Calculated properties

We ran an optimally tuned hybrid with spin-orbit coupling on NaYCr2O8 (I-4m2) and found that its calculated E_gap is 4.2 eV.
When an ultrathin sheet of Y2Te2S is calculated with PBE, the calculated largest energy gap near the Fermi level is 0.727 eV and the calculated energy separation between the highest filled and lowest empty states is 0.727 eV.
When perovskite-type Rh3ScB is calculated with PBE, the D_calc is 8.67 g/cm3, the decomposition energy (negative if stable) is -107 meV per atom, the cohesive energy is 6.27 eV/atom and the density of states at the Fermi energy is 0.73 per eV per atom.
We ran r2SCAN+U on Na3CoF6 (P-1) and found that its D_calc is 3.17 g/cm3 and its decomposition energy (negative if stable) is 14 meV per atom.
When HoSI (Pmmn, orthorhombic) is calculated with r2SCAN's bands with HSE06's correction to the gap (with spin-orbit coupling) (remark: 4f levels left out), the calculated fundamental gap including spin–orbit effects is 3.16 eV.
We ran r2SCAN on SnPtScK (F-43m, cubic) and found that its D_calc is 8.02 g/cm3 and its cohesive energy is 3.81 eV/atom.
We ran DD-r2SCANH on monoclinic scandium oxide fluoride (P2_1/c, monoclinic) and found that its calculated E_gap is 7.9 eV.
We ran r2SCAN+D4 on C2H7As (Cmc2_1, orthorhombic) and found that its calculated minimum direct band gap is 4.20 eV.
We ran HSE06 with spin-orbit coupling on antimony(III) fluoride (SbF3) (Ama2, orthorhombic) and found that its HSE06 linear spin-splitting constant α_VBM is 0.18 eV Å, its overall weight of one spin axis in the CB-edge spin texture with the HSE06 hybrid functional is 100 %, its HSE06+SOC band gap indirectness (E_dir − Eg) is 0.21 eV, its overall weight of one spin axis in the VB-edge spin texture with the HSE06 hybrid functional is 69 % and its valley splitting at the valence band maximum (HSE06) is 0.000 meV.
We ran PBE on fcc gold (at 6 GPa) and found that its cell volume per atom is 17 Å³/atom. In the lab, Au (Fm-3m) at ambient pressure shows a volume of 16.88 Å³/atom (293 K, diffraction).
When Ni4Pd4PtFe3 (Pmm2, orthorhombic) is calculated with EAM (force field), the lowest optical phonon frequency at Γ (imaginary shown as negative) is 75.23 cm^-1.
When In2AlP2Sb (I-4m2) is calculated with r2SCAN, the me* is 0.10 mₑ.
When niobium mononitride (NbN) (P-62m, hexagonal) is calculated with r2SCAN, the D_calc is 7.75 g/cm3, the decomposition energy (negative if stable) is -103 meV per atom, the cohesive energy is 6.95 eV/atom and the density of states at the Fermi energy is 0.12 per eV per atom. In experiments on NbN (NaCl type, Fm-3m), the cohesive energy is 7.49 eV per atom. In experiments on NbN (fcc, Fm-3m), the density is 8.4 g/cm³ (298 K).
We ran r2SCAN on CoLaGe (P4/nmm, tetragonal) and found that its absolute spin polarisation at the Fermi level is 0.0 %.
When LiSrSnSi (Cmcm) is calculated with r2SCAN, the D_calc is 4.23 g/cm3, the decomposition energy (negative if stable) is 48 meV per atom, the cohesive energy is 3.31 eV/atom and the density of states at the Fermi energy is 0.33 per eV per atom.
When LiCaPtBi (F-43m) is calculated with r2SCAN, the heat of formation is -0.7 eV/atom.
When BaPbTi2O6 (Amm2) is calculated with r2SCAN, the net magnetization is 0.0 μB/atom.
When Nb3GeC (Cmcm, orthorhombic) (wavelength: 633, thickness: 10) is calculated with PBEsol, from the optical spectrum, the Drude plasma frequency is 3.55 eV.
We ran r2SCANh on BaHgO2 (P6322) and found that its heat of formation is -1.7 eV/atom.
We ran WC on Al3PAs2 (P3m1) and found that its directionally averaged hole effective mass (harmonic mean) is 0.273 mₑ.
We ran r2SCAN+D4 on La4C2TeCl2 (P-3m1) and found that its net magnetization is 0.0 μB/atom.
We ran HSE06@PBE on α-quartz SiO2 (P3121) (-1.2% biaxial strain in the (0001) plane) and found that its calculated E_gap is 7.7 eV. As measured, unstrained SiO2 (quartz, P3121) has a band gap of 9.0 eV (approximate).
When KO3Br (R3m) (+3.6% biaxial strain in the (0001) plane) is calculated with PBEsol, the lowest optical phonon frequency at Γ (imaginary shown as negative) is 81.24 cm^-1.
When MoTaW2 (P4mm) is calculated with PBEsol, the θD from elastic constants is 365.6 K.